Calculated properties

Calculations on a Se atom occupying a Sb lattice site (Se<sub>Sb</sub>) in Ba<sub>2</sub>AgSb [Fm-3m, cubic] (at the defect's most favorable μ limit) with r2SCAN+rVV10 with HSE06 band edges yield a defect formation energy at mid-gap of 0.88 eV.

Calculations on SnV2O6 [C2/m] with r2SCAN+U yield a shear modulus G of 109 GPa and a modulus of elasticity in tension of 281 GPa.

With r²SCAN, we obtain for Ir<sub>5</sub>Ru [P4/mmm, tetragonal] a volume per atom of 14.1 Å³/atom.

With r²SCAN, we obtain for Nb<sub>4</sub>Mo<sub>3</sub>Ru<sub>2</sub> [P-3m1, trigonal] a lattice constant a of 4.500 Å, a lattice parameter c of 8.295 Å, a volumetric mass density of 9.835 g/cm³ and a ⟨d<sub>NN</sub>⟩ of 2.743 Å.

With r²SCAN, we obtain for HfPSe [Immm, orthorhombic] a first-neighbor distance r(P–P) of 2.30 Å and a NN Hf–Se separation of 2.72 Å.

Calculations on Ag<sub>5</sub>Bi<sub>2</sub>O<sub>6</sub> [P-31m, trigonal] with HSE yield a size of the largest magnetic moment inside any oxygen atomic sphere of 0.14 μB.

Calculations on MnIF [P21/c] with r2SCAN+U+rVV10 yield a number of 3d electrons per manganese atom in filled states of 5.2, a normalized first moment of the occupied Mn 3d projected density of states about the VBM of -3.09 eV, a number of 5p electrons per iodine atom in filled states of 5.5, a normalized first moment of the occupied I 5p projected density of states about the VBM of -1.55 eV, a number of 2p electrons per fluorine atom in filled states of 5.7 and a normalized first moment of the occupied F 2p projected density of states about the VBM of -5.10 eV.

With r2SCAN+U, we obtain for Ca2YMoO6 [P21/c] a valence band edge splitting ΔE<sub>v</sub> between spin channels of 1.85 eV and a spin splitting between the conduction band edges of 0.55 eV.

With r²SCAN, we obtain for EuIr4In2Ge4 [I-42m] (at 300 K) a frequency at which the normalised accumulated lattice thermal conductivity for 100 nm crystallites reaches 50% of 50 cm⁻¹ and a frequency at which the normalised accumulated lattice thermal conductivity for 100 nm crystallites reaches 90% of 118 cm⁻¹.

With r2SCAN+rVV10, we obtain for ordered Rb<sub>0.5</sub>K<sub>0.5</sub>NaSe [P4mm, tetragonal] an electron effective mass in the ab plane of 0.28 m_0 and an electron effective mass along c of 0.27 m_0.

With r²SCAN, we obtain for the (101) surface of CaMgP2O7 [P-1] (ending in 2 O over Mg, from the bulk band edges) a surface electron affinity of 1.76 eV.

Calculations on VMoCoSi [Ama2, orthorhombic] with the learned potential PET-OMATPES, at its own relaxed structure and not DFT's yield a V<sub>0</sub> (MLIP-relaxed structure) of 12.73 Å³/atom, a formation energy from a machine learning potential at its own optimized geometries of -0.241 eV/atom and a machine-learned force field energy above the hull of competing phases at MLFF-optimised geometries of 222 meV/atom.

With r²SCAN, we obtain for Th3V4O16 [P21] a volumetric mass density of 6.18 g/cm³, a decomposition energy ΔE<sub>d</sub> (compound minus competing phases) of 10 meV/atom and an E<sub>coh</sub> per atom of 6.74 eV/atom.

With r2SCAN with HSE06 band edges, we obtain for a B-site vacancy (V<sub>B</sub>) in Pb<sub>2</sub>(BO<sub>3</sub>)Br [P321, trigonal] (remark: further charges may be stable) a number of unpaired electrons in the +2 charge state of 1, a number of unpaired electrons in the +1 charge state of 0.00, a number of unpaired electrons in the -1 charge state of 0.00, a number of unpaired electrons in the -2 charge state of 1 and a number of unpaired electrons in the -3 charge state of 0.00.

With r²SCAN, we obtain for Cs<sub>3</sub>Ru<sub>2</sub>Cl<sub>9</sub> [P6<sub>3</sub>/mmc, hexagonal] a non-SOC r2SCAN band gap of 0.65 eV.

With HSE, we obtain for C<sub>18</sub>H<sub>12</sub>Cl<sub>3</sub>OP [P-1, triclinic] a calculated band gap of 4.48 eV.

Calculations on Cs<sub>2</sub>Rb<sub>5</sub>Au<sub>3</sub>O<sub>2</sub> [I4/mmm, tetragonal] with r²SCAN yield a hull distance of 12 meV/atom, an E<sub>coh</sub> per atom of 2.46 eV/atom, a volumetric mass density of 4.98 g/cm³ and a formation energy per atom including spin-orbit coupling of -0.675 eV/atom.

Calculations on Cs<sub>2</sub>ZrBr<sub>2</sub>F<sub>4</sub> [I4/mmm, tetragonal] with r2SCAN+rVV10 yield an electron band mass of 10.00 m_0.

With r²SCAN, we obtain for Y<sub>2</sub>Mn<sub>2</sub>C<sub>3</sub> [C2/m, monoclinic] a d ln M/d ln V of 2.56 and a modulus of hydrostatic compression of 133 GPa.

Calculations on PbAg<sub>2</sub>Se<sub>2</sub> [P-3m1, trigonal] with vdW-DF-C09 yield a lowest optical phonon frequency at Γ (imaginary shown as negative) of 59.68 cm⁻¹.

Calculations on BaSrZrSnO<sub>6</sub> [F-43m, cubic] with r²SCAN yield a K/G of 1.67, a longitudinal sound velocity of 6.89 km/s, a transverse speed of sound of 3.98 km/s, an average sound speed v<sub>avg</sub> of 4.42 km/s, a Debye temperature T<sub>D</sub> of 544 K and a minimum lattice thermal conductivity κ<sub>min</sub> of 1.4 W/mK.

Calculations on SrCo2Ge2 [I4/mmm] with BLYP yield an average DOS within approximately ±0.2 eV of the Fermi level of 0.520 states/eV per atom.

Calculations on Cs<sub>3</sub>FeO<sub>3</sub> [P2<sub>1</sub>/c, monoclinic] with r2SCAN+U yield a K/G of 2.44, a longitudinal sound velocity of 2.93 km/s, a transverse speed of sound of 1.51 km/s, an average sound speed v<sub>avg</sub> of 1.69 km/s, a Debye temperature T<sub>D</sub> of 175 K and a minimum lattice thermal conductivity κ<sub>min</sub> of 0.40 W/mK.

With r²SCAN, we obtain for wolframite-type MgWO<sub>4</sub> [P2/c, monoclinic] a bulk modulus B of 149 GPa. When it is measured, the bulk modulus is 160 GPa (wolframite, powder, high-pressure x-ray diffraction).